Calculated properties

## AuAgMg2 in P4/mmm, tetragonal
r²SCAN results
worst-axis resistivity scaling figure of merit ρ_0 × λ: 10.1 ×10⁻¹⁶ Ω m²

## AlZr2Sb3 in P-4m2, tetragonal
r²SCAN results
bulk modulus B_0: 97 GPa

## ordered AlP0.75As0.25 in P-4m2, tetragonal
PBEsol results
stiffness matrix element C13: 62.93 GPa
stiffness matrix element C33: 122.1 GPa
stiffness matrix element C44: 57.70 GPa
ν_H: 0.273
empirical Vickers hardness estimate: 6.703 GPa
v_L (polycrystal): 7.223 km/s

## UNa5O6 in C2/m, monoclinic
r²SCAN results
O a-axis RMS displacement at 298 K: 0.096 Å
r.m.s. amplitude of vibration of oxygen parallel to the b axis at 298 K: 0.095 Å
O c-axis RMS displacement at 298 K: 0.094 Å

## Pu2AcRb3O9 in P-3m1, trigonal
r²SCAN results
average electron effective mass: 14.00 m_0

## Sc5Ge3 in P63/mcm, hexagonal
r2SCAN, with independent particles results
optical constant k of the film at 365 nm: 2.01
refractive index n of the film at 365 nm: 2.21

## Th2SrTe5 in I4/mcm, tetragonal
r2SCAN+rVV10, from the elastic constants results
longitudinal sound velocity v_l (polycrystalline average): 3.14 km/s
transverse elastic wave velocity v_t of the polycrystalline material: 1.73 km/s
Θ_D (elastic): 177 K

## Fe6O5F7 in C2
r2SCAN+U results
closest Fe–O contact distance: 1.84 Å
closest Fe–F contact distance: 1.98 Å

## Ga4Mg4La3 in Immm, orthorhombic
r²SCAN results
average net Bader charge per La atom: 1.29 e
average net Bader charge per Mg atom: 1.37 e
average net Bader charge per Ga atom: -2.34 e

## zinc(II) sulfide in P3m1, trigonal
r²SCAN results
bandgap pressure coefficient α_P: 58.8 meV/GPa
calculated hydrostatic deformation potential of the gap (dE_g/dlnV): -4.62 eV
calculated V(∂E_g^dir/∂V): -4.62 eV
bulk modulus: 78.5 GPa
observed: ZnS (F-43m): bulk modulus = 77.1 GPa; ZnS (phase not stated): pressure slope of the gap = 64 meV/GPa (linear coefficient)

## Pb3Se4 in Pbam, orthorhombic
PET-MAD-S 1.6 (machine-learned potential) results
volume per atom: 30.6 Å³/atom

## lanthanum monogermanide in Pnma, orthorhombic
r²SCAN results
density ρ: 6.51 g/cm³

## alpha-aluminium oxide in R-3c, rhombohedral, pair made of an yttrium atom occupying an aluminum lattice site and an oxygen self-interstitial
PBE0 results
remark: Y_Al–O_i(-2) is lower with its parts further apart
pair binding energy (energy released on pairing) for Y_Al (q = 0) + O_i (q = -2) -> (Y_Al–O_i) (q = -2): 0.87 eV

## AuCaBaAs in F-43m, cubic, on the lattice of BaCaAuSb
PBEsol0 results
calculated band gap: 1.36 eV

## GaV3C2 in P63/mmc, hexagonal
r²SCAN results
imaginary part of the interband dielectric function at 0.5 eV: 50
imaginary part of the interband dielectric function at 0.75 eV: 39
imaginary part of the interband dielectric function at 1 eV: 20
imaginary part of the interband dielectric function at 1.25 eV: 27
imaginary part of the interband dielectric function at 1.5 eV: 31
imaginary part of the interband dielectric function at 2 eV: 17

## CuScGe in P-62m, hexagonal
HSE06 + SOC results
Seebeck coefficient S_a of the undoped material at 300 K: -11 uV/K
Seebeck coefficient S_a of the undoped material at 600 K: -10 uV/K
Seebeck coefficient S_a of the undoped material at 900 K: 0 uV/K
c-axis Seebeck coefficient α_c (undoped, T = 300 K): -18 uV/K
c-axis Seebeck coefficient α_c (undoped, T = 600 K): -28 uV/K
c-axis Seebeck coefficient α_c (undoped, T = 900 K): -27 uV/K